Calculated properties

ScLaGe [I4/mmm, No. 139] by r2SCAN+rVV10 → spin polarisation of the current, negative for the minority spin 53 %, root-mean-square Fermi velocity 2.94 10⁵ m/s, lowest plasma frequency of any direction 1.40 eV, resistivity times mean free path 34.4 10⁻¹⁶ Ω m², resistivity times mean free path, along the best axis 27.0 10⁻¹⁶ Ω m², resistivity times mean free path, along the worst axis 75.9 10⁻¹⁶ Ω m²
Mn2Cu2SbP [P4mm] by DFT-r2SCAN → energy of formation -0.15 eV per atom
MgGeN2 [P3m1], +3% biaxial strain in the (0001) plane by DFT-PBEsol → lattice constant a 3.305 Å, lattice constant c 5.289 Å, density 4.146 g/cm³, mean distance to the nearest neighbour 1.898 Å, shortest distance from Mg to its first shell of neighbours 2.020 Å, longest distance from Mg to its first shell of neighbours 2.151 Å [experimental value: unstrained MgGeN2 (Pna21): density = 4.41 g/cm³ (X-ray density, X-ray powder diffraction)]
Ge₂TaSe₄ [P3m1, No. 156] by DFT-r2SCAN → energy of formation -0.49 eV per atom
NbBiTe₄ [P-6m2, No. 187] by PBE+D3(BJ) → volume 28.0 Å³ per atom
RbNaP2O6 [C2] by DFT-r2SCAN → density 2.83 g/cm³, energy above competing phases 20 meV/atom, cohesive energy 4.96 eV/atom
zinc-blende gallium antimonide [F-43m, No. 216], uniaxial [001] strain of +2% by PW91 → volume 30.1 Å³ per atom
Bi₅Ti₃Cs [P6/mmm, No. 191] by DFT-r2SCAN → density 7.72 g/cm³, cohesive energy 3.29 eV/atom, states at Fermi level 0.53 per eV per atom
NaLi2F3 [Immm] by DFT-PBEsol → hole mass (harmonic mean over directions) 2.236 m_e, shear modulus (Hill average) 37.21 GPa, Young's modulus (Hill average) 93.08 GPa, highest zone-centre vibration of the computed cell 437.3 cm⁻¹, Poisson's ratio (Hill average) 0.251, longitudinal speed of sound in a polycrystal 6.428 km/s
NaCaSiO₄H [P2₁, No. 4] by DD-r2SCANH → excess of the least direct gap over the band gap by DD-r2SCANH 0.00 eV
Be₂Nb [P6₃/mmc, No. 194] by DFT-r2SCAN → energy of formation -0.22 eV per atom [experimental value: Be2Nb (Fd-3m): formation enthalpy = -0.211 eV/atom (298 K)]
CuNa₂KO₂ [I4mm, No. 107] by DFT-r2SCAN → density 2.98 g/cm³, cohesive energy 3.33 eV/atom
Al₂NiCo [P4/mmm, No. 123], NSP calculation by DFT-r2SCAN → bulk modulus 187 GPa
uranyl metaborate [C2, No. 5] by r2SCAN+rVV10 → energy of formation -2.89 eV per atom [experimental value: UB2O6 (C2/c): formation enthalpy = -2543 kJ/mol (298.15 K, reaction calorimetry)]
4H-SiC sample with 10^20.5 aluminum impurity atoms per cubic centimeter, grown at an anion share of 1 and a temperature of 2200 °C by HSE06 defect energies in mass action → log10 of the holes per cm³ 19.75, supersaturation 0.206 eV
MnZrSi [Pnma, No. 62] by DFT-r2SCAN → density 5.94 g/cm³, energy above competing phases -78 meV/atom, cohesive energy 5.30 eV/atom, states at Fermi level 0.24 per eV per atom
Pb₂Tl₃Pd₃Cs₂ [R-3m, No. 166] by DFT-r2SCAN → volume 31.1 Å³ per atom
Mo₂As₃P [Cm, No. 8] by LAK (remark: doubtful: it includes the strain energy of another functional's geometry) → energy of formation -0.21 eV per atom
B11 AgTi by DFT-PBEsol → resistivity from phonons at 300 K (in the basal plane) 8.750 μΩ cm, electrons' mean free path at 300 K 19.91 nm
Zr₄Hf₄N [P3m1, No. 156] by DFT-PBE → volume 20.9 Å³ per atom
Nb₂In₄O₇ [P-3m1, No. 164] by G₀W₀@r2SCAN (with r2SCAN's spin-orbit coupling added) → calculated least direct gap by G0W0 with spin-orbit coupling 2.73 eV, calculated excess of the least direct gap over the band gap by G0W0 with spin-orbit coupling 0.93 eV
cubic CdO2 [Pa-3] by r2SCAN+rVV10 → density 6.47 g/cm³, energy above competing phases 176 meV/atom, cohesive energy 3.06 eV/atom
sodium tin trichloride [R3c, No. 161] by DFT-HSE06 → calculated least direct gap 4.35 eV
lithium yttrium iodide [C2/m, No. 12] by r2SCAN+rVV10 → volume 33.1 Å³ per atom